DFT results

According to r2SCAN+rVV10, scheelite-type TcAgO₄ (I4₁/a) has a D_calc of 5.69 g/cc, an E_hull (compound itself excluded from the hull) of -166 meV per atom and an energy of cohesion of 4.78 eV per atom.
According to r²SCAN, RbSbBrF₃ (P1̄) has a formation energy of -2.37 eV per atom.
At the HSE06@PBE level, Al₂GaN₃ (P3m1) shows a theoretical electronic band gap of 4.33 eV. When Al2GaN3 (alloy, P63mc) is measured, the band gap is 4.87 eV (film, optical transmittance and reflectance).
According to GGA-PBEsol, ScInN2 (P-4m2) has a static dielectric constant κ of 12.3.
According to r²SCAN, Bi₄Ag₃Li₉ (P4̄3m) has a volume per atom of 19.4 A^3/atom.
According to PET-OMat-S (machine-learned potential), CuRhRuNb (P4mm) has a G_Hill of 71.17 GPa, a modulus of elasticity (Hill average) of 191.8 GPa, a C11 of 264.8 GPa, a C12 of 207.8 GPa, a C13 of 148.4 GPa and a C33 of 346.2 GPa.
At the r2SCAN+rVV10 level, VOBr (R3̄m) (remark: the magnetic order is undecided) shows an energy of the lowest non-ferromagnetic order relative to the ferromagnetic state of 0.0 meV per magnetic atom.
At the r2SCAN+U+rVV10 level, TiCl₂F (P4₂/mmc) shows an energy per unit area required to peel a layer from the bulk of 3.8 meV/Å².
According to r2SCAN+rVV10, CuNa₃SeCl₂ (P4/nmm) has a D_calc of 3.28 g/cc, an E_hull (compound itself excluded from the hull) of 26 meV per atom and an energy of cohesion of 3.36 eV per atom.
At the r2SCAN+rVV10 level, Mn₃Cl₈ (C2/m) shows a D_calc of 2.97 g/cc, an energy of cohesion of 3.36 eV per atom and a DOS at the Fermi level of 0.149 per eV per atom.
According to r²SCAN, Be (P6₃/mmc) (at a pressure of 10 GPa) has a lowest q = 0 optical phonon frequency ν_opt (minus sign if imaginary) of 500.9 cm-1, a phonon contribution to the c-axis resistivity at 300 K of 3.141 μΩ-cm, an electron-phonon coupling constant λ of 0.154 and a conduction-electron mean free path at 300 K of 83.48 nm. When Be (P63/mmc) at ambient pressure is measured, the resistivity is 3.57 μΩ cm (along c, 298 K) and the electron–phonon coupling constant is 0.24 (empirical value).
At the r2SCAN+U level, jimboite (Mn₃B₂O₆) shows a volume per atom of 10.5 A^3/atom. In experiments on it, the volume is 10.35 Å³/atom (diffraction).
At the r²SCAN level, ZnAu₂Hf (Fm3̄m) shows an electronic DOS in a window of about ±0.2 eV centered on the Fermi energy of 0.386 states/eV per atom.
At the GGA-PBEsol level, AgSb (P3m1) shows a volume per atom of 21.8 A^3/atom.
According to GGA-PBEsol, CdTl₂Cl₄ (I4/mmm) has a reciprocal of the direction-averaged inverse hole effective mass of 0.685 m0.
At the MACE-MPA-0 (machine-learned potential) level, K (Im3̄m) (ε_[110] = -1%, uniaxial) shows a strain energy per atom of 0.081 meV per atom and a σ (uniaxial, tension positive) of -0.034 GPa.